CsMn2V2O7Cl (space group Pma2)
functional: r2SCAN+U
Pugh ratio (K/G): 2.44
longitudinal sound velocity: 4.26 km s⁻¹
S-wave velocity V_S: 2.19 km s⁻¹
Debye velocity: 2.46 km s⁻¹
θ_D: 285 K
minimum lattice thermal conductivity κ_min: 0.73 W/m-K

cubic intermetallic TiFeRhIn (space group F-43m, no. 216)
functional: r2SCAN
net spin moment: 0.00 μB per atom

rhombohedral zinc indium telluride (Zn5InTe6) (space group R3m, no. 160)
functional: r2SCAN
volume: 29.1 Å³ per atom

orthorhombic rubidium manganese chloride (RbMn2Cl5) (space group Cmcm, no. 63)
functional: r2SCAN+U+rVV10 shifted to the HSE06 gap
long-wavelength index of refraction: 1.77
ion-clamped dielectric constant: 3.13
RI at 589 nm: 1.80
Δn(λ → ∞): 0.015
optical anisotropy Δn (589 nm): 0.018
Abbe number: 40

Ta2Fe3Co (space group R-3m), double counting: fixed, kelvin: 600
functional: r2SCAN+DMFT at 600 K with a fixed double counting
magnetic-ion PDOS normalized to the total DOS at the poorer DMFT gap edge (0 when the gap is absent or determined by a wide band): 0.00 %

hexagonal intermetallic Ti3Ir2Ga3 (space group P-62m, no. 189)
functional: r2SCAN
Im ε_inter at ħω = 0.5 eV: 64
Im ε_inter at ħω = 0.75 eV: 65
Im ε_inter at ħω = 1 eV: 61
Im ε_inter at ħω = 1.25 eV: 43
Im ε_inter at ħω = 1.5 eV: 33
Im ε_inter at ħω = 2 eV: 30

tetragonal BaCdAsF (space group P4/nmm, no. 129), on the lattice of BaCdSbF
functional: r2SCAN
lowest zone-centre optic mode frequency (negative when imaginary): 36.50 cm⁻¹

tetragonal lanthanum rhodium selenide (La5RhSe4) (space group I4/mmm, no. 139)
functional: r2SCAN+rVV10
reflectance at a wavelength of 450 nm: 26 %
reflectance at a wavelength of 550 nm: 22 %
reflectance at a wavelength of 633 nm: 25 %
reflectance at a wavelength of 650 nm: 27 %

hexagonal InGaO3(0001)/InSe(0001) [P-6m2] heterostructure
functional: r2SCAN+rVV10 with HSE06 band edges
valence band offset of InGaO3 with respect to InSe: -1.33 eV
conduction band offset of InGaO3 with respect to InSe: 0.86 eV

tetragonal barium germanate (space group I41/a, no. 88)
functional: HSE06
calculated bandgap energy: 3.41 eV

2H-MoS2 (space group P63/mmc), Re on Mo's site
functional: r2SCAN+rVV10 with HSE06 band edges
E(1+/0) - E_VBM: 1.07 eV
donor ionization energy (1+/0): 0.40 eV
acceptor ionization energy (0/1-): 1.45 eV
E_CBM - E(0/1-): 0.03 eV

amorphous Hf64Si20Zr16 oxynitride with 12% N
functional: r2SCAN+rVV10
remark: a learned potential made the glass; this method failed its lab check; its conductivities tend to be low
k_AF (T = 300 K): 0.757 W/m-K
coefficient of thermal diffusivity at 300 K: 0.315 mm²/s

TaNi2Cu (space group Pmmn)
functional: r2SCAN
Ni quadrupolar coupling magnitude: 9.53 MHz
Ni NQR frequency ν_NQR (highest line): 5.42 MHz
V_zz at the Cu nucleus: 2.80 ×10²¹ V/m²
electric field gradient asymmetry η at the copper nucleus: 0.11
Cu quadrupolar coupling magnitude: 14.9 MHz
Cu NQR frequency ν_NQR (highest line): 7.47 MHz

diamond cubic silicon (space group Fd-3m, no. 227), substitutional Bi adjacent to an interstitial Cl atom
functional: HSE06
binding energy of the complex (isolated defects minus complex) for n-type limit, E_F = E_c: 0.55 eV
binding energy of the complex (isolated defects minus complex) for neutral defects: 0.55 eV

Li(NH3)Cl (space group Cmc21)
functional: r2SCAN+rVV10
calculated band gap of the monolayer: 5.16 eV

hexagonal zinc molybdenum oxide (Zn2Mo3O8) (space group P63mc, no. 186), Sn substituting for Zn (4-fold site), 1 in 4
functional: LDA
remark: doubtful: it includes the strain energy of another functional's geometry
substitutional energy: 2.75 eV

orthorhombic indium monosulfide (space group Pnnm, no. 58), temperature: 600, bands: hse06, carriers: holes, doping: 19
functional: strained cells' levels (r2SCAN, without spin-orbit coupling)
valence-band deformation potential: 1.2 eV

triclinic hafnium molybdenum oxide (Hf2MoO6) (space group P-1, no. 2)
functional: r2SCAN+U
B_0: 239 GPa

Cr2TeO6 (space group P42/mnm), at 300 K
functional: r2SCAN+U
frequency below which phonons contribute 50% of κ_L in 100 nm grains: 139 cm⁻¹
frequency below which phonons contribute 90% of κ_L in 100 nm grains: 320 cm⁻¹

tetragonal Pb3SnSeTe3 (space group P4/mmm, no. 123), +2% biaxial strain in the (001) plane
functional: r2SCAN
remark: without LO-TO splitting
highest-frequency Γ mode without LO–TO splitting: 122 cm⁻¹

orthorhombic Sn2GeSi9 (space group Pmm2, no. 25), Al substituting for Si (site 4 of 9), 1 in 36
functional: r2SCAN
a-axis lattice constant: 3.998 Å
length of lattice vector b: 3.982 Å
cell parameter along the c axis: 17.09 Å
⟨d⟩ from the doped site to its 4 NNs: 2.449 Å
ΔV_atom/V_atom: 0.545 %

tetragonal lanthanum silicide (La5Si3) (space group I4/mcm, no. 140)
functional: r2SCAN
a-axis lattice constant: 8.029 Å
cell parameter along the c axis: 14.059 Å
experimental value: a = 7.95 Å

tetragonal strontium manganese oxide (Sr3Mn2O6) (space group I4/mmm, no. 139)
functional: r2SCAN+U shifted to the HSE06 gap
calculated absorption onset energy minus bandgap: 0.34 eV
direct absorption onset at α = 10 μm⁻¹: 3.86 eV
coefficient of direct absorption for 589 nm light: 0.00 per μm
photovoltaic efficiency limit of a 0.5 μm film from direct optical transitions: 4.2 %

double perovskite strontium nickel tungstate(101) (space group I4/m, no. 87), top layer a half-occupied layer of Ni, then O, from the bulk band edges
functional: HSE06
VBM depth below vacuum: 5.59 eV

elpasolite Cs2KEuF6
functional: r2SCAN
Eu magnetic moment: 5.87 μB

tetragonal ordered W0.4Mo0.6 (space group I4/mmm, no. 139)
functional: r2SCAN
shear modulus μ: 141 GPa
E: 364 GPa
Poisson coefficient: 0.29
theoretical density: 13.8 g/cm³
K: 292 GPa
elastic anisotropy index Aᵁ: 0.12

La6NiRuIn2 (space group R-3)
functional: r2SCAN
elastic stiffness C11: 61.2 GPa
elastic stiffness C12: 41.3 GPa
elastic stiffness C13: 38.1 GPa
elastic stiffness C33: 59.5 GPa
elastic stiffness C44: 13.6 GPa
elastic stiffness C14: 3.3 GPa

inverse spinel nickel gallate(100) (space group P4122, no. 91), top layer a half-occupied layer of O, then a half-occupied layer of Ga2O2 and NiGa3O4
functional: r2SCAN+U
on-site magnetic moment μ of the outermost Ni atoms: 1.65 μB

LiAuH2 (space group R-3m), -1% uniaxial strain along [11-20]
functional: PBEsol0
volume: 10.2 Å³ per atom

rhombohedral lanthanum titanium rhenium oxide (La4Ti2ReO12) (space group R-3, no. 148)
functional: r2SCAN+U
highest magnetic moment on any atom: 1.33 μB
magnetization: 0.00 T
ferromagnetic stabilization energy relative to the lowest competing magnetic order: -24 meV per magnetic atom

triclinic C30H26F8N4O2 (space group P-1, no. 2)
functional: r2SCAN+rVV10
E_hull: 325 meV/atom
E_coh per atom: 4.95 eV atom⁻¹
theoretical density: 1.64 g/cm³

USi2 (space group I41/amd)
functional: rev-vdW-DF2
enthalpy of formation: -0.30 eV atom⁻¹
experimental value: formation enthalpy = -131 kJ/mol (direct-reaction calorimetry)